DFT results

La3Ge2S8I (C2/c) / r2SCAN+rVV10 / theoretical bandgap energy: 2.4 eV [measured: band gap = 3.1 eV (monoclinic)]
C₆H₄O₂NCl (P1̄) / r2SCAN+rVV10 / electron band mass: 2.40 m_e
Ti4O7 (C2/m) / DFT-r2SCAN / rigidity modulus: 83 GPa / elastic modulus (E): 218 GPa
Ba₂SnS₄ (P2₁/c) / an estimate of Ce³⁺'s light (PBEsol ΔSCF and a learned potential's force constants, scaled to measurement) / estimated Ce³⁺ 5d→4f emission energy: 2.46 eV
NbO₂ (P2₁/c) / DFT-r2SCAN / ΔE(VB1–VB2): 0.25 eV
MnFeGa (P6₃/mmc) / DFT-r2SCAN / bulk modulus B: 148 GPa
HgZrI₂ (R3m) / DFT-HSE06 / theoretical bandgap energy: 0.9 eV
Pr₃AlN (Pm3̄m) / r2SCAN+rVV10 / EFG Vzz (Al): 0.00 ×10²¹ V/m² / EFG Vzz (N): 0.00 ×10²¹ V/m²